composition	conventional cell volume (experimental)
PrRu4B4 (I41/acd, Z = 8, X-ray diffraction)	850.7 Å³, or 11.82 Å³ per atom
C8H8N2OS (P-1, Z = 2, 296 K, diffraction)	393.5 Å³, or 9.84 Å³ per atom
MgCl2 (P-3m1, Z = 1, diffraction)	68.05 Å³, or 22.68 Å³ per atom
Gd3I3Si (I4132, Z = 8)	1751 Å³, or 31.26 Å³ per atom